Simulation summary

Calculations on Sb3Tb4Te (space group Pm-3m, No. 221) with r2SCAN+rVV10 yield a G-modulus of 43 GPa and an elastic modulus (E) of 107 GPa.
With HSE06, we obtain for B3 zinc oxide (-1.6% [110] uniaxial strain) a cell volume per atom of 11.9 Å³/atom. In the lab, unstrained ZnO (P63mc) shows a volume of 11.90 Å³/atom (293 K, diffraction).
Calculations on electrons in Zn8TeSe7 (space group F-43m) with r2SCAN + spin-orbit coupling yield a maximum PF/τ at 300 K of 1.4 ×10¹⁰ W/(m K² s), a maximum PF/τ at 600 K of 3.8 ×10¹⁰ W/(m K² s) and a maximum PF/τ at 900 K of 6.9 ×10¹⁰ W/(m K² s).
With r2SCAN+rVV10, we obtain for C13H14ClNO2S2 (space group P2_1, No. 4) a nitrogen electric field gradient (V_zz) of -7.41 ×10²¹ V/m², an EFG asymmetry parameter η at the N site of 0.12, a magnitude of e²qQ/h at the N site of 3.66 MHz, a highest-frequency N NQR line of 2.85 MHz, a chlorine electric field gradient (V_zz) of 34.2 ×10²¹ V/m² and an EFG asymmetry parameter η at the Cl site of 0.12.
With r2SCAN, we obtain for AlLaScZn (space group F-43m, No. 216) a 11 component of the elastic stiffness tensor in Voigt notation of 89.4 GPa, a 12 component of the elastic stiffness tensor in Voigt notation of 48.0 GPa and a 44 component of the elastic stiffness tensor in Voigt notation of 58.4 GPa.
With r2SCAN, we obtain for Rh3Sn5Y2 (space group P2_1, No. 4) a lattice parameter a of 4.410 angstrom, a unit-cell parameter b of 7.229 angstrom and a unit-cell parameter c of 13.37 angstrom.
Calculations on GaNaP2Se6 (space group P-31c, No. 163) with r2SCAN+rVV10 yield a magnitude of e²qQ/h at the Ga site of 5.11 MHz, a highest-frequency Ga NQR line of 2.55 MHz, a phosphorus electric field gradient (V_zz) of 0.035 ×10²¹ V/m², an EFG asymmetry parameter η at the P site of 0.00, a selenium electric field gradient (V_zz) of 45.2 ×10²¹ V/m² and an EFG asymmetry parameter η at the Se site of 0.57.
With PET-OMAD-S (machine-learned potential), we obtain for MgSn2HgTe4 (space group P2/m) a lowest optical phonon frequency at Γ (imaginary shown as negative) of 28.33 cm^-1.
Calculations on Hg4TeSe2S (space group I-42m) with r2SCAN+rVV10 yield a shear wave velocity of 1.16 km/s, an average speed of sound of 1.31 km/s, a Debye temperature of 127 K and a theoretical minimum κ_L of 0.29 W m-1 K-1.
With PET-OMAD-S (machine-learned potential), we obtain for MoNb3Ru2 (space group P4/mmm, No. 123) (-1.5% [001] uniaxial strain) a strain energy of 3.033 meV atom⁻¹ and an axial stress under uniaxial loading (tensile positive) of -4.148 GPa.
With r2SCAN, we obtain for AsBa2BiLi2 (space group P-6m2, No. 187) an enthalpy of formation of -1.10 eV per atom.
Calculations on Ag2BaF8Ge (space group P2/m, No. 10) with r2SCAN yield an average Bader volume per Ag atom of 20.8 Å3, an average Bader volume per Ba atom of 24.8 Å3, an average Bader volume per Ge atom of 5.5 Å3 and an average Bader volume per F atom of 13.9 Å3.
With r2SCAN, we obtain for calcium metaborate(I) a ρ of 2.71 g cm⁻³, an E_hull (compound itself excluded from the hull) of 22 meV atom⁻¹ and a cohesive energy E_c of 6.60 eV per atom. As measured, CaB2O4 (Pbcn) has a density of 2.715 g/cm³ (single crystal, X-ray density, X-ray diffraction).
With r2SCAN, we obtain for MgCN2 (space group R-3m) a compressive thermal stress along a per unit temperature rise in a fixed cell at 300 K of 3.1 MPa/K, a thermal pressure coefficient along the b axis at 300 K of 3.1 MPa/K and a ∂P_c/∂T at constant strain at 300 K of 2.9 MPa/K.
Calculations on AlSrZn (space group P-6m2, No. 187) with r2SCAN yield a ħω_p of 4.66 eV, a root-mean-square Fermi velocity of 5.96 ×10⁵ m/s, a product of electrical resistivity ρ and carrier mean free path λ of 15.1 ×10⁻¹⁶ Ω m², a ħω_p,min of 3.94 eV, a max. plasma freq. of 5.83 eV and a ρ_0λ along the best axis of 9.86 ×10⁻¹⁶ Ω m².
Calculations on AgCrTi (space group P4/nmm, No. 129) with r2SCAN yield an interband ε_2 at 0.5 eV of 77, an interband ε_2 at 0.75 eV of 53, an interband ε_2 at 1 eV of 44, an interband ε_2 at 1.25 eV of 41, an interband ε_2 at 1.5 eV of 30 and an interband ε_2 at 2 eV of 25.
With r2SCAN+rVV10, we obtain for a PtS2/WSSe van der Waals heterostructure an areal binding energy of 16.5 meV Å⁻², a d_interlayer of 3.47 angstrom and an interface dipole Δ of 0.120 eV.
With r2SCAN, we obtain for Ir-193 Moessbauer spectrometry of IrNi3 (space group Cmmm, No. 65) an Ir IS vs. Ir metal of 1.10 mm/s.
With HSE06, we obtain for BeInKS4Si (space group C2, No. 5) a calculated direct gap E_g^dir of 3.11 eV and a calculated energy gap including spin-orbit interaction of 2.78 eV.
With r2SCAN, we obtain for ordered Sr0.5Ca0.5O2 (space group C2, No. 5) a 11 component of the elastic stiffness tensor in Voigt notation of 151 GPa, a 12 component of the elastic stiffness tensor in Voigt notation of 67.9 GPa, a 13 component of the elastic stiffness tensor in Voigt notation of 74.2 GPa, a 22 component of the elastic stiffness tensor in Voigt notation of 121 GPa, a 23 component of the elastic stiffness tensor in Voigt notation of 48.0 GPa and a 33 component of the elastic stiffness tensor in Voigt notation of 136 GPa.
Calculations on LaP4Rh6 (space group P-6m2, No. 187) with r2SCAN yield a perceptual lightness L* of 76, an a* of 0.00, a b* coordinate in CIELAB colour space of -2 and a colour coordinate C* (CIELAB) of 2.
Calculations on NiPZr4 (space group P4/mcc, No. 124) with r2SCAN yield a zirconium electric field gradient (V_zz) of 4.83 ×10²¹ V/m², an EFG asymmetry parameter η at the Zr site of 0.34, a magnitude of e²qQ/h at the Zr site of 20.6 MHz, a highest-frequency Zr NQR line of 6.04 MHz, a nickel electric field gradient (V_zz) of 2.82 ×10²¹ V/m² and an EFG asymmetry parameter η at the Ni site of 0.00.
With r2SCAN+rVV10 with HSE06 band edges, we obtain for a dysprosium-on-cadmium substitution (Dy(Cd)) in cadmium sulfide (space group P6_3mc, No. 186) (Wyck. 2a, frac. coords. 0 0 0, most defect-favoring growth limit) a defect formation enthalpy with the Fermi energy at midgap of 0.31 eV.
With r2SCAN, we obtain for TiVZn6 (space group P-6m2, No. 187) a magnitude of e²qQ/h at the V site of 0.600 MHz and a highest-frequency V NQR line of 0.129 MHz.
With r2SCAN + spin-orbit coupling, we obtain for CrNa2Se4V (space group P2/m, No. 10) a spin magnetization μ₀M of 0.35 T.
Calculations on a neutral vacant tantalum site (Va(Ta)) in N4TaZr4 (space group I4/m, No. 87) (36-atom supercell) with HSE06 yield a density of states within about 0.4 eV of the Fermi energy of 0.255 states/eV per atom.
Calculations on AlMgPdSc (space group F-43m, No. 216) with r2SCAN yield a cell volume per atom of 17.0 Å³/atom.
Calculations on BrI3Rb2Sr (space group Immm, No. 71) with r2SCAN+rVV10 shifted to the HSE06 gap yield a n_a(589 nm) of 1.74, a refractive index for 589 nm light polarised parallel to the b-axis of 1.76 and a real part of the refractive index for E ∥ c at 589 nm of 1.77.
With HSE06, we obtain for CsRh2F7 (space group C2/c) a calculated band gap E_g of 3.18 eV.
Calculations on a dilute solid solution of sulfur in A15 niobium-germanium with r2SCAN (remark: it replaces Ge) yield a solution energy referenced to the solute chemical potential at saturation of 1.16 eV and a volume change ΔV of -3.9 Å³ per solute atom.
With r2SCAN, we obtain for MnV2S4 (space group C2/m) a VB effective density of states at 300 K of 2.9e+19 cm^-3, a valence-band separation E_v1 − E_v2 within the VBM spin channel of 0.41 eV and an energy separation between the spin-up and spin-down valence-band maxima of 0.10 eV.
With r2SCAN, we obtain for La3ScZn4 (space group P4/mmm, No. 123) a scandium electric field gradient (V_zz) of 2.12 ×10²¹ V/m², an EFG asymmetry parameter η at the Sc site of 0.00, a magnitude of e²qQ/h at the Sc site of 11.3 MHz and a highest-frequency Sc NQR line of 2.42 MHz.